When LaNi2P2 (space group I4/mmm) is calculated with PBEsol, at 300 K with vibrations, the PBEsol volume at 300 K including vibrational effects is 15.15 A^3/atom. As measured, LaNi2P2 (I4/mmm) has a volume of 15.47 Å³/atom (diffraction). When rock-salt LaS (space group Fm-3m) is calculated with HSE06+D3, the bulk modulus B0 is 97 GPa. In experiments on it, the bulk modulus is 89 GPa.